Calculated properties

When Pb2TiRuO6 in I4/m (+1.6% uniaxial strain along [001]) is calculated with HSE06 hybrid DFT, the calculated band gap is 0.0 eV.
When TaOs₂ in Fd-3m is calculated with DFT (PBE), the calculated band gap is 0.0 eV.
When BiCdO2I in I4mm is calculated with HSE06 hybrid DFT, the calculated band gap is 2.5 eV. As measured, BiCdO2I (alloy, I4/mmm) has a band gap of 2.52 eV (nanostructure, optical absorption edge).
When Cs₂KIrBr₆ in Fm-3m is calculated with r2SCAN meta-GGA, the calculated band gap is 2.0 eV.
We ran DFT (PBEsol) on ScMgRh₂ in Fm-3m and found that its calculated band gap is 0.0 eV.
When KF₃ in R-3m is calculated with HSE06 hybrid DFT, the calculated band gap is 4.6 eV.
When indium phosphide (InP) (+0.75% axial strain in the [001] direction) is calculated with GW (G0W0 from PBE), the calculated band gap is 1.3 eV. In the lab, unstrained InP (zincblende, F-43m) shows a band gap of 1.42 eV (direct).
We ran r2SCAN meta-GGA on K₃Ca₂SbO₆ in C2/m and found that its calculated band gap is 3.5 eV.
When rock-salt LiBr in Fm-3m (at 15 GPa) is calculated with DFT (PBEsol), the calculated band gap is 5.5 eV. As measured, LiBr (NaCl structure, Fm-3m) at ambient pressure has a band gap of 7.95 eV.
We ran r2SCAN meta-GGA on PtThSe in P4/nmm and found that its calculated band gap is 0.0 eV.
We ran PBE0@PBE on HgF2 in Fm-3m (at 6 GPa) and found that its calculated band gap is 3.7 eV.
When a sheet of α-GeSe in Pnma (1 layer) is calculated with DFT-LDA, the calculated band gap is 1.0 eV. In the lab, GeSe (Pnma) shows a band gap of 1.26 eV (nanostructure, 4 layers, diffuse reflectance).
We ran HSE06 hybrid DFT on SiAs in P-3m1 and found that its calculated band gap is 1.0 eV. Experiment gives SiAs (C2/m) a band gap of 1.45 eV (powder, diffuse reflectance).
We ran r2SCAN+rVV10 on cesium arsenide (Cs₃As) in Fm-3m and found that its calculated band gap is 1.2 eV.
When SrGaSiH in P3m1 is calculated with HSE06 hybrid DFT, the calculated band gap is 0.8 eV.
We ran optB88-vdW on Lu3InC in Pm-3m and found that its calculated band gap is 0.0 eV.
We ran HSE06 hybrid DFT on potassium nitrite (KNO₂) in Imm2 and found that its calculated band gap is 4.5 eV.
We ran r2SCAN+rVV10 on aluminum niobate (AlNbO₄) in Cmcm and found that its calculated band gap is 1.4 eV.
We ran HSE06 hybrid DFT on CsLiH₂ in Cmce and found that its calculated band gap is 4.4 eV.
We ran PBE0 on ScAgS₂ in P3m1 and found that its calculated band gap is 3.2 eV.
When Sr3MgGe2O8 in P-3m1 is calculated with r2SCAN meta-GGA, the calculated band gap is 4.7 eV.
When MgGeO3 in R3c is calculated with HSE06 hybrid DFT, the calculated band gap is 4.6 eV. Experimentally, MgGeO3 (Pbca) has an optical gap of 5.68 eV (polycrystal, 295 K, diffuse reflectance).
We ran r2SCANh on monoclinic Ba₂BiTaO₆ and found that its calculated band gap is 3.5 eV. In the lab, Ba2BiTaO6 (R-3) shows a band gap of 3.2 eV (film, 40 nm, optical absorption).
We ran r2SCAN+U+rVV10 on Zn₂FeOCl₅ in Amm2 and found that its calculated band gap is 1.8 eV.
We ran HSE06 hybrid DFT on Tl2PdI4Br2 in P21/c and found that its calculated band gap is 0.8 eV.
When Y₇Pt₃ in P6₃mc is calculated with r2SCAN meta-GGA, the calculated band gap is 0.0 eV. As measured, it has a band gap of 0 eV (D10_2, a metal, no gap).
We ran revPBE on gallium phosphide (GaP) (+2.4% biaxial strain parallel to (001)) and found that its calculated band gap is 1.3 eV. When unstrained GaP (F-43m) is measured, the band gap is 2.2 eV (surface-barrier photoresponse).
We ran PBE0 on Ruddlesden-Popper SrLa₂Al₂O₇ and found that its calculated band gap is 5.2 eV.
We ran HSE06@PBE on HfZrGe₂O₈ in Cm and found that its calculated band gap is 5.4 eV.
When lithium thioantimonite (Li₃SbS₃) in R3c is calculated with HSE06 hybrid DFT, the calculated band gap is 3.3 eV.
When YAcNb2O8 in C2 is calculated with HSE06 hybrid DFT, the calculated band gap is 5.3 eV.
We ran HSE06 hybrid DFT on cubic CsPbF3 in Pm-3m and found that its calculated band gap is 3.9 eV.